First-principles data

compound  space group  functional  effective isotropic shear modulus μ [GPa]  isotropic Young's modulus [GPa]  ν (polycrystalline)  elastic constant C11 [GPa]  elastic constant C12 [GPa]  elastic constant C13 [GPa]  expt.
zinc-blende CdTe  F-43m  PBE0  15.3  40.6  0.329  51.8  33.2  33.2  shear modulus = 14.2 GPa, Young's modulus = 38.4 GPa, Poisson's ratio = 0.4, C11 = 53.3 GPa (cubic, single crystal, 300 K, ultrasonic or resonance frequency), C12 = 37.4 GPa (single crystal, 300 K)
half-Heusler TiCoSb  -  r2SCANh  88.9  225  0.268  305  90.4  90.4  Young's modulus = 196 GPa (half-Heusler, polycrystal, spark plasma sintered, PEM)
211 MAX phase V2AlC  -  HSEsol  147  356  0.210  384  94.7  130  shear modulus = 116 GPa (polycrystal, ultrasonic speeds of sound), Young's modulus = 235 GPa, Poisson's ratio = 0.2 (211 MAX phase)
Sr  Fm-3m  MS2  6.50  16.6  0.277  16.1  10.6  10.6  shear modulus = 6.2 GPa (α (fcc)), Young's modulus = 16 GPa (fcc), Poisson's ratio = 0.284, C11 = 17 GPa (from measured phonon spectra), C12 = 12.04 GPa (from measured phonon spectra)
cubic BaF2  -  r2SCAN0  26.8  70.4  0.313  97.1  45.8  45.8  shear modulus = 25 GPa (cubic, polycrystal, 293 K), Young's modulus = 65 GPa (cubic, polycrystal, 293 K), Poisson's ratio = 0.31 (cubic, polycrystal, 293 K), C11 = 89.1 GPa (single crystal, 300 K, adiabatic), C12 = 41.57 GPa (single crystal, 298 K)
Nb2SnC MAX phase  P63/mmc  BEEF-vdW  81.1  208  0.281  253  94.8  120  Young's modulus = 216 GPa (211 MAX phase)
B2 CoAl  Pm-3m  vdW-DF2  101  251  0.241  267  109  109  Young's modulus = 294 GPa (B2)
half-Heusler TiNiSn  -  HSE06+D3  85.8  218  0.269  278  96.7  96.7  shear modulus = 67.5 GPa (half-Heusler, isotropic polycrystal, printed as c44, RUS), Young's modulus = 171.6 GPa (half-Heusler, polycrystal, hot-pressed, RUS), Poisson's ratio = 0.271 (half-Heusler, polycrystal, RUS)
tetragonal Ni3P  -  BEEF-vdW  55.2  151  0.367  244  168  155  -
spinel ZnGa2O4  Fd-3m  r2SCANh  90.4  236  0.307  281  166  166  Young's modulus = 227 GPa (polycrystal)
α-Fe2O3  R-3c  r2SCAN0  104  273  0.308  401  188  154  shear modulus = 91 GPa (hematite, 298 K), Young's modulus = 275 GPa (hematite), Poisson's ratio = 0.311 (298 K), C11 = 355.9 GPa (single crystal, 298 K, ultrasonic)
Bi2ZnB2O7  Pba2  DFT-PBE  44.4  114  0.284  153  53.0  58.2  -
LaRu4Sb12  Im-3  vdW-DF3-opt2  51.0  130  0.280  197  49.5  49.5  C11 = 167.6 GPa (single crystal, 77 K, ultrasound)
LaPO4  P21/c  DFT-PBEsol  52.4  136  0.301  250  73.3  70.4  shear modulus = 53 GPa (monazite), Young's modulus = 133 GPa (monazite), Poisson's ratio = 0.28 (monazite)
GdAlO3 perovskite  -  BEEF-vdW  109  273  0.249  275  116  103  shear modulus = 120 GPa (perovskite, isotropic aggregate value)
B2 TiNi  Pm-3m  r2SCANh  84.7  215  0.272  236  118  118  Young's modulus = 83 GPa (austenite, approximate), Poisson's ratio = 0.33 (austenite), C11 = 180 GPa (B2), C12 = 150 GPa (B2); TiNi (phase not stated): shear modulus = 27 GPa (parent (austenite) phase)
chalcopyrite AgGaSe2  I-42d  optB86b-vdW  13.7  38.0  0.383  70.4  46.7  47.5  C11 = 80.1 GPa (inelastic neutron scattering), C12 = 51.6 GPa (inelastic neutron scattering), C13 = 52.6 GPa (inelastic neutron scattering)
LaRu4P12  Im-3  DFT (LDA)  109  273  0.255  328  115  115  -
delafossite CuCrO2  -  SCAN  63.9  171  0.340  249  83.2  140  C11 = 242 GPa (experimental value quoted from Aktas et al.)
cubic SrGeO3  -  rVV10  113  273  0.204  270  94.8  94.8  -
hcp Gd  -  PBE+D3  24.3  59.8  0.232  74.3  24.8  15.3  shear modulus = 22.2 GPa (hcp), Young's modulus = 56.2 GPa (low reliability), Poisson's ratio = 0.259 (α, 298 K), C11 = 67.8 GPa (hexagonal, single crystal, 298 K), C12 = 25.59 GPa (single crystal, 300 K), C13 = 21.32 GPa (hexagonal, single crystal, 298 K)
Bi12GeO20  I23  DFT (LDA)  37.8  96.1  0.270  141  33.9  33.9  shear modulus = 34.95 GPa (cubic, single crystal, 295 K, Hill average of single-crystal constants, adiabatic, resonance), Young's modulus = 82 GPa, Poisson's ratio = 0.216 (cubic, single crystal, 295 K, Hill average of single-crystal constants, adiabatic, resonance), C11 = 128.48 GPa (single crystal, 300 K), C12 = 30.5 GPa (point group 23, single crystal)
CeCu2Si2  I4/mmm  hybrid DFT (HSE06)  79.1  191  0.208  205  40.5  74.1  -
perovskite KMgF3  -  BEEF-vdW  42.1  103  0.226  115  36.9  36.9  shear modulus = 48.8 GPa, Poisson's ratio = 0.233 (perovskite, single crystal, 293 K, Hill average of single-crystal constants, ultrasonic pulse), C11 = 138.5 GPa (298 K, ultrasonic pulse superposition), C12 = 43.6 GPa
cubic Sc2O3  Ia-3  vdW-DF2  78.6  203  0.289  256  111  111  shear modulus = 90 GPa (cubic, 293 K), Young's modulus = 229 GPa (powder, sonic resonance), Poisson's ratio = 0.288 (polycrystal, 99.8% dense, ultrasonic pulse-echo)
half-Heusler ZrCoSb  F-43m  r2SCAN0  96.3  241  0.250  326  77.4  77.4  Young's modulus = 207 GPa (sound velocities)
β-GaS  P63/mmc  DFT (LDA)  22.6  56.1  0.243  123  32.5  10.6  C11 = 157 GPa (β, single crystal, Brillouin scattering), C12 = 35.7 GPa (single crystal), C13 = 15 GPa (β, single crystal, Brillouin scattering)
CeRhIn5  P4/mmm  DFT (LDA)  48.6  123  0.269  158  44.8  62.0  C11 = 146.7 GPa (tetragonal HoCoGa5 type, single crystal, 300 K, resonant ultrasound spectroscopy), C12 = 45.8 GPa (tetragonal HoCoGa5 type, single crystal, 300 K, resonant ultrasound spectroscopy), C13 = 54 GPa (tetragonal HoCoGa5 type, single crystal, 300 K, resonant ultrasound spectroscopy)